At the PBE+D3(BJ) level, a 2D slab of orthorhombic LaTe3 in Cmcm (2 layers) shows a work function of 5.0 eV. Experiment gives LaTe3 (Cmcm) a work function of 4.7 eV (film, 20 nm, (010) face, Kelvin probe force microscopy immediately after exfoliation).
According to r²SCAN+rVV10, ferroelastic Pb3(PO4)2 has a net magnetic moment of 0.0 μB per atom.
At the DFT (r2SCAN) level, a slab cut parallel to the (100) plane of Pd2InSb (about 8 Å thick (on the ordered crystal's own axes)) shows a density of states within about 0.2 eV of the Fermi level of 0.422 states/eV per atom.
According to r²SCAN+rVV10, monoclinic Na2AgI4 in Cm has a formation energy of -0.9 eV per atom.
At the r²SCAN+rVV10 level, orthorhombic Ac2OsGa in Pmmn shows a volume of 28 Å³ per atom.
According to DFT (PBEsol), rhombohedral ordered Sc0.5In0.5N in R-3m has a hole mass (harmonic mean over directions) of 0.400 m_e, a shear modulus (Hill average) of 110.1 GPa, a Young's modulus (Hill average) of 278.3 GPa, an elastic constant C11 of 386.9 GPa and an elastic constant C12 of 114.7 GPa.
According to hybrid DFT (HSE06), orthorhombic Rb2HgF4 in Amm2 has a theoretical least direct gap of 4.43 eV and a density of 5.42 g/cm³.
According to DFT (r2SCAN), NiAs-type FeN has a formation energy of 0.0 eV per atom.
At the r²SCAN+U level, Al5CrO6(OH)6 in Pm shows a formation energy of -2.4 eV per atom.
According to DFT (r2SCAN), tetragonal YbCu2Ge2 in I4/mmm has a resistivity at 300 K of a square wire 8 nm wide in r2SCAN of 17.5 μΩ cm.
At the DFT (PBEsol) level, D022 NbAl3 shows an elastic constant C33 of 284.8 GPa, an elastic constant C44 of 110.2 GPa, a Poisson's ratio (Hill average) of 0.176, a longitudinal speed of sound in a polycrystal of 7.814 km/s, a transverse speed of sound in a polycrystal of 4.901 km/s and an elastic Debye temperature of 642.3 K.
At the PET-OMat-S (machine-learned potential) level, antifluorite Na2Te (-0.8% biaxial strain in the (001) plane) shows a mean lattice thermal conductivity at 300 K of 3.073 W/(m K), a lattice thermal conductivity across the c axis at 300 K of 3.032 W/(m K), a lattice thermal conductivity along the c axis at 300 K of 3.156 W/(m K) and a mean lattice thermal conductivity at 300 K with a single isotope of each element of 3.098 W/(m K).